Within r2SCAN meta-GGA, Y3RuI3 (P21/m) is found to have a theoretical density of 5.44 g/cm^3, an energy above the convex hull of competing phases of -6 meV per atom, an atomisation energy per atom of 4.35 eV per atom and a DOS at the Fermi level of 0.28 per eV per atom. Within r²SCAN+rVV10, PNH2F2 (P2_1/c, monoclinic) is found to have an E_hull of 130 meV per atom, an atomisation energy per atom of 3.79 eV per atom and a theoretical density of 2.09 g/cm^3. Within r2SCAN meta-GGA, CaMgMn2O4 (Pc, monoclinic) is found to have a shear modulus of 26 GPa and an E-modulus of 71 GPa. Sc6RuSb2 (P-62m, hexagonal) was studied in r2SCAN meta-GGA, where its Fermi-level density of states equals 0.79 per eV per atom. Rb3Sc(PO4)2 (P-3m1, trigonal) was studied in r2SCAN meta-GGA (remark: has imaginary modes; without LO-TO splitting), where its top zone-centre optical mode equals 1139 cm-1. Within r2SCAN meta-GGA, Pd3Zn (P6_3/mmc, hexagonal) is found to have a Fermi-level density of states of 1.15 per eV per atom. Within GGA-PBEsol, CaPtO3 (Cmcm) is found to have an E_f of -1.68 eV per atom. Within r2SCAN meta-GGA, Ca2Sc2Si2O (I4/mmm, tetragonal) is found to have a stiffness coefficient c11 of 167 GPa, a stiffness coefficient c12 of 53.5 GPa, a stiffness coefficient c13 of 31.5 GPa, a stiffness coefficient c33 of 120 GPa, a stiffness coefficient c44 of 44.8 GPa and a stiffness coefficient c66 of 80.3 GPa. Within HSE06 hybrid DFT, the (S_{N}–V_{N}) defect complex in hexagonal gallium nitride (remark: shallow levels aren't counted) is found to have a maximum stable defect charge q of 2 e and a lowest stable charge state of 0 e. Within r2SCAN meta-GGA, Zr10Ga3Bi3 (P-62m, hexagonal) is found to have a real part ε1 of the complex permittivity for 633 nm light of 4.1 and an imaginary relative permittivity (2nk) at 633 nm of 21. Within r2SCAN meta-GGA, Nb2Mn (I4/mmm, tetragonal) is found to have a bulk modulus B of 209 GPa. CdTiSO6 (P312) was studied in B3LYP, where its cell volume per atom equals 11.1 Å³ per atom. Zr3GeO (Cmcm, orthorhombic) was studied in SevenNet-0 (machine-learned potential), where its E_f equals -1.42 eV per atom. Within r²SCAN+U+rVV10, Ni(H3PO4)2(H2PO4)2 (P-1, triclinic) is found to have a calculated minimum direct band gap of 4.99 eV. Within r2SCAN meta-GGA, ZrPdZn (P-62m, hexagonal) is found to have a modulus of the zinc nuclear quadrupole coupling e²Qq/h of 3.66 MHz and a Zn NQR frequency ν_NQR (highest line) of 0.969 MHz. Within r²SCAN and HSE06, LiCuVO4 (lithium copper vanadate) (Imma, orthorhombic) is found to have an ε(0) of 11.8. In experiments on it, the static permittivity is 7.4 (single crystal, along a, 2 K, linear background of quasi-static polarisation loops). Ba2Pd8P (Amm2) was studied in r2SCAN meta-GGA, where its stiffness coefficient c11 equals 167 GPa, its stiffness coefficient c12 equals 74.9 GPa, its stiffness coefficient c13 equals 88.2 GPa, its stiffness coefficient c22 equals 138 GPa, its stiffness coefficient c23 equals 81.9 GPa and its stiffness coefficient c33 equals 148 GPa. Ag2CO3 (silver carbonate) (C2/c, monoclinic) was studied in r²SCAN + spin-orbit coupling, where its hole-band spin splitting equals 0.00 meV, its coefficient α of the SOC-induced valence-band spin splitting equals 0.00 eV Å, its conduction-band spin splitting Δc equals 0.00 meV and its conduction band spin splitting parameter αc equals 0.00 eV Å. SrCaGa (Pnma, orthorhombic) was studied in r2SCAN meta-GGA, where its product of resistivity and electron mean free path along the least favourable axis equals 26.3 ×10⁻¹⁶ Ω m². Within r²SCAN with HSE06 band edges, V_{S} in Sr2Bi2O2S3 (C2/m, monoclinic) (atomic position 4i: 0.37, 0, 0.29) (remark: further charges may be stable) is found to have a ZPL energy for hole capture by the 0 charge state of 1.07 eV, a relaxation energy for hole capture in charge state 0 of 0.56 eV, a mean phonon energy ħω for hole capture at q = 0 of 23 meV, a lower-bound Huang-Rhys factor for capture of a hole by the defect with charge 0 of 24.1, a classical NMP hole-capture barrier (initial charge state 0) of 0.12 eV and an emission maximum assuming radiative hole capture by a center of charge 0 of 0.51 eV. Be9O6N2(10-10) surface (P6_3/mmc, hexagonal) was studied in GGA-PBEsol, where its surface formation energy equals 1.53 J m-2. Within MACE-MPA-0 (machine-learned potential), Sn3PbHgSe5 (Cm, monoclinic) is found to have a highest Gamma-point phonon wavenumber of the calculated cell of 135.6 cm-1. Within HSE06 hybrid DFT, Ra3PoSe2 (P-3m1, trigonal) is found to have a calculated bandgap of 2.34 eV. TiPd12Au3 (P4/mmm, tetragonal) was studied in r2SCAN meta-GGA, where its stiffness coefficient c11 equals 214 GPa, its stiffness coefficient c12 equals 166 GPa, its stiffness coefficient c13 equals 159 GPa, its stiffness coefficient c33 equals 219 GPa, its stiffness coefficient c44 equals 74.3 GPa and its stiffness coefficient c66 equals 83.4 GPa.